DFT results

When Mg2Ir12P7 [P-6] is calculated with DFT (r2SCAN), the energy above hull (E_hull) is 54 meV/atom, the E_coh per atom is 5.87 eV atom⁻¹, the total density of states (TDOS) at EF is 0.43 per eV per atom, the band value of the electronic specific heat coefficient is 21.2 mJ/(mol K²), the D_calc is 14.1 g/cm³ and the formation energy with SOC is -0.471 eV atom⁻¹. When Sc2TiNi2 [P4/mbm] is calculated with DFT (r2SCAN), the energy above hull (E_hull) is 76 meV/atom, the E_coh per atom is 4.73 eV atom⁻¹, the total density of states (TDOS) at EF is 0.99 per eV per atom, the band value of the electronic specific heat coefficient is 11.70 mJ/(mol K²) and the D_calc is 5.08 g/cm³. When GaNiZn [Imma] is calculated with PBEsol+DMFT, the electronic specific-heat coefficient γ is 2.250 mJ/(mol K²). When CuZn2(AsO4)2 [P-1] is calculated with DFT (r2SCAN), the entropy of lattice vibrations at 50 K is 18 J/(mol K), the entropy of lattice vibrations at 100 K is 69 J/(mol K), the entropy of lattice vibrations at 200 K is 173 J/(mol K), the entropy of lattice vibrations at 298 K is 259 J/(mol K), the entropy of lattice vibrations at 600 K is 448 J/(mol K) and the entropy of lattice vibrations at 1000 K is 604 J/(mol K). When MgRuGe4 [I4/mcm] is calculated with DFT (r2SCAN), the energy above hull (E_hull) is 72 meV/atom, the E_coh per atom is 4.07 eV atom⁻¹, the total density of states (TDOS) at EF is 0.13 per eV per atom, the band value of the electronic specific heat coefficient is 1.86 mJ/(mol K²) and the D_calc is 6.80 g/cm³. We ran DFT (r2SCAN) on MgNi4Sc3 [R-3m] and found that its energy above hull (E_hull) is 31 meV/atom, its E_coh per atom is 4.44 eV atom⁻¹, its total density of states (TDOS) at EF is 0.63 per eV per atom, its band value of the electronic specific heat coefficient is 11.92 mJ/(mol K²) and its D_calc is 5.40 g/cm³. When CaAu7Zn5 [Imm2] is calculated with DFT (r2SCAN), the energy above hull (E_hull) is 11 meV/atom, the E_coh per atom is 2.93 eV atom⁻¹, the total density of states (TDOS) at EF is 0.29 per eV per atom, the band value of the electronic specific heat coefficient is 8.7 mJ/(mol K²), the D_calc is 13.06 g/cm³ and the formation energy with SOC is -0.367 eV atom⁻¹. When Co3Ga2 [P4/mmm] is calculated with DFT (r2SCAN), the energy above hull (E_hull) is 19 meV/atom, the E_coh per atom is 4.10 eV atom⁻¹, the total density of states (TDOS) at EF is 0.51 per eV per atom, the band value of the electronic specific heat coefficient is 6.05 mJ/(mol K²) and the D_calc is 9.06 g/cm³. When Co3Cu2PdSe8 [R3m] is calculated with DFT (r2SCAN), the energy above hull (E_hull) is 57 meV/atom, the E_coh per atom is 3.60 eV atom⁻¹, the total density of states (TDOS) at EF is 0.52 per eV per atom, the band value of the electronic specific heat coefficient is 17.1 mJ/(mol K²) and the D_calc is 6.74 g/cm³. We ran DFT (r2SCAN) on Ga3MgNi2 [Cmcm] and found that its energy above hull (E_hull) is 80 meV/atom, its E_coh per atom is 3.56 eV atom⁻¹, its total density of states (TDOS) at EF is 0.40 per eV per atom, its band value of the electronic specific heat coefficient is 5.64 mJ/(mol K²) and its D_calc is 6.53 g/cm³. We ran r2SCAN, quasi-harmonic to first order, at constant pressure, with the electrons' part, if any on B3O3N [R32] and found that its heat capacity at constant pressure at room temperature (r2SCAN) is 82.6 J/(mol K). We ran PBEsol+DMFT on a thin film exposing the (100) face of AuTi (thickness t ≈ 14 Å) and found that its electronic specific-heat coefficient γ is 12.080 mJ/(mol K²). When CsRuClO4 [F-43m] is calculated with PET-MAD, harmonic, on a structure that the potential relaxed and DFT didn't, the MLIP ratio of the top to the bottom of the first phonon gap (1 if gapless) is 2.66, the vibrational zero-point energy calculated with a machine learning force field is 52.8 meV/atom and the vibrational entropy at 298 K from a machine-learning potential is 266.7 J/(mol K). We ran r2SCAN+rVV10 on NbNiPdTe3 [P21/m] and found that its energy above hull (E_hull) is 0.0 meV/atom, its E_coh per atom is 4.40 eV atom⁻¹, its total density of states (TDOS) at EF is 0.46 per eV per atom, its band value of the electronic specific heat coefficient is 6.48 mJ/(mol K²), its D_calc is 7.44 g/cm³ and its formation energy with SOC is -0.454 eV atom⁻¹. We ran DFT (r2SCAN) on BPdTi [Cmcm] and found that its energy above hull (E_hull) is 75 meV/atom, its E_coh per atom is 5.80 eV atom⁻¹, its total density of states (TDOS) at EF is 0.46 per eV per atom, its band value of the electronic specific heat coefficient is 3.24 mJ/(mol K²) and its D_calc is 7.68 g/cm³. When Cu2In2O5 [Pna21] is calculated with DFT (r2SCAN), the equilibrium volume at room temperature is 12.02 A^3/atom, the mass density at room temperature is 6.70 g/cm³, the bulk modulus without zero-point or thermal effects is 144 GPa, the incompressibility at 0 K is 142 GPa, the incompressibility at room temperature is 141 GPa and the isobaric heat capacity at room temperature is 180.9 J/(mol K). When it is measured, the volume is 11.85 Å³/atom (diffraction). When Al2O5Ti [P-1] is calculated with r2SCAN, harmonic, the vibrational contribution to the entropy at 298 K using the r²SCAN functional is 97.6 J/(mol K), the highest q = 0 phonon frequency from the analytic part of the r2SCAN dynamical matrix is 827 cm^-1, the r2SCAN most negative phonon frequency (0 if no imaginary modes) is 0 cm^-1, the lowest optical phonon frequency ω_opt(Γ) in r2SCAN (< 0 if imaginary) is 195 cm^-1, the mean vibrational frequency from the r²SCAN functional is 462 cm^-1 and the zero-point energy (ZPE) calculated with r2SCAN is 86.0 meV/atom. Experiment gives Al2O5Ti (Cmcm) a standard entropy of 109.62 J/(mol K) (298 K). We ran DFT (r2SCAN) on InPtZn [P-62m] and found that its energy above hull (E_hull) is 80 meV/atom, its E_coh per atom is 3.66 eV atom⁻¹, its total density of states (TDOS) at EF is 0.27 per eV per atom, its band value of the electronic specific heat coefficient is 1.89 mJ/(mol K²), its D_calc is 11.84 g/cm³ and its formation energy with SOC is -0.455 eV atom⁻¹. We ran PBEsol+DMFT on Ru2Co [P-3m1] and found that its electronic specific-heat coefficient γ is 15.849 mJ/(mol K²). When Hf2Ti3MoN6 [P-3m1] is calculated with PBEsol+DMFT, the electronic specific-heat coefficient γ is 13.38 mJ/(mol K²). When P2RhSrTi [I-4m2] is calculated with DFT (r2SCAN), the energy above hull (E_hull) is 69 meV/atom, the E_coh per atom is 4.93 eV atom⁻¹, the total density of states (TDOS) at EF is 0.40 per eV per atom, the band value of the electronic specific heat coefficient is 4.75 mJ/(mol K²) and the D_calc is 5.14 g/cm³. When TaTiCo3Cu [R3m] is calculated with PBEsol+DMFT, the electronic specific-heat coefficient γ is 22.764 mJ/(mol K²). We ran DFT (r2SCAN) on AuRhTa2 [I4/mmm] and found that its energy above hull (E_hull) is 66 meV/atom, its E_coh per atom is 6.47 eV atom⁻¹, its total density of states (TDOS) at EF is 0.60 per eV per atom, its band value of the electronic specific heat coefficient is 5.64 mJ/(mol K²), its D_calc is 16.88 g/cm³ and its formation energy with SOC is -0.308 eV atom⁻¹. We ran PBEsol+DMFT on Pd6SiY2 [R-3m] and found that its electronic specific-heat coefficient γ is 6.696 mJ/(mol K²).